Cu5Au6Ga [Immm] / r2SCAN meta-GGA / Drude plasma frequency: 7.81 eV / RMS Fermi velocity: 10.9 ×10⁵ m/s / interconnect figure of merit ρλ: 8.99 ×10⁻¹⁶ Ω m² / lowest Drude plasma frequency: 7.78 eV / largest principal value of ω_p: 7.85 eV / ρ_0λ along the best axis: 8.82 ×10⁻¹⁶ Ω m²
YNi3Zn9 [C2/m] / r2SCAN meta-GGA / Drude plasma frequency: 4.18 eV / RMS Fermi velocity: 4.73 ×10⁵ m/s / interconnect figure of merit ρλ: 14.2 ×10⁻¹⁶ Ω m² / lowest Drude plasma frequency: 3.93 eV / largest principal value of ω_p: 4.49 eV / ρ_0λ along the best axis: 12.8 ×10⁻¹⁶ Ω m²
BeCdGe2As4 [I-4] / HSE06 + spin-orbit coupling / undoped thermopower at 600 K with ∇T along a: -264 μV/K / undoped thermopower at 900 K with ∇T along a: -189 μV/K / c-axis Seebeck coefficient α_c (undoped, T = 600 K): -154 μV/K / c-axis Seebeck coefficient α_c (undoped, T = 900 K): -52 μV/K
Hf5WZn2 [I4/mmm] / PET-OMAD-S (machine-learned potential) (remark: doubtful: the cell is unstable against strain in DFT) / C11: 177.9 GPa / C12: 75.07 GPa / C13: 108.7 GPa / C33: 113.3 GPa / C44: 72.40 GPa
CaMgCo2F8 [Cmmm] / HSE06 hybrid DFT / calculated band gap: 5.14 eV
LiSrPdAs2 [I-4m2] / r2SCAN meta-GGA / Sr 4d projected DOS at the Fermi level (states/eV per Sr atom): 0.16 / Pd 4d projected DOS at the Fermi level (states/eV per Pd atom): 0.32 / As 4s projected DOS at the Fermi level (states/eV per As atom): 0.021 / As 4p projected DOS at the Fermi level (states/eV per As atom): 0.36
PmPdSbO6 [P-31c] / r2SCAN meta-GGA / energy offset between the first and second valence bands: 0.00 eV
Zr3N4 (zirconium(IV) nitride) [Pnma] / HSE06 hybrid DFT / E (HSE06): 261 GPa / rigidity modulus: 101.1 GPa / HSE06 bulk modulus: 211 GPa / Poisson ratio ν of the polycrystalline aggregate: 0.294 [lab value: Zr3N4 (Pnma): Young's modulus = 171.5 GPa (film, mean of five paired hardness and modulus readings); Zr3N4 (cubic (c-Zr3N4), I-43d): bulk modulus = 219 GPa]
ScFeRu [Imma] / r²SCAN + spin-orbit coupling / Sc orbital moment for magnetization along the a axis: -0.004 Bohr magnetons / orbital moment of Sc for c-axis magnetisation: -0.004 Bohr magnetons
Cs2CaCdBr6 [Fm-3m] / HSE06 hybrid DFT / ΔE_f: -1.81 eV atom⁻¹
YBiRu2O7 [Imma] / r2SCAN meta-GGA / electron DOS effective mass: 3.4 mₑ / electron effective density of states (Nc) at 300 K: 1.6e+20 cm⁻³ / spacing of the two lowest conduction bands in the spin channel of the CBM: 0.00 eV / hole mass: 3.2 mₑ / density-of-states mass m_d* for holes: 4.1 mₑ / hole effective density of states (Nv) at 300 K: 2.1e+20 cm⁻³
MgRh2Ir [Cmmm] / r2SCAN meta-GGA / total DOS at the Fermi energy calculated with SOC: 0.79 per eV per atom / cohesive energy per atom with spin-orbit coupling (SOC): 4.92 eV atom⁻¹
Fr3RhF7 [P4/mbm] / r2SCAN meta-GGA / ΔE_hull: 0.0 meV atom⁻¹ / calculated density: 6.34 g cm⁻³ / spin-orbit-corrected formation energy per atom: -2.502 eV atom⁻¹
α-beryllium oxide, beryllium divacancy (v(Be)–v(Be)) / r2SCAN meta-GGA (remark: v_Be–v_Be can rearrange into a lower defect) / E(0/−) - E_VBM: 1.07 eV / E(−/2−) - E_VBM: 1.70 eV
Al2Se3S2 [Cm], -2% uniaxial strain along [010] / GGA-PBEsol / atomic volume: 22.0 Å^3/atom
CeS2Cl2 [C2/m] / r²SCAN+rVV10 / atomic volume: 26.9 Å^3/atom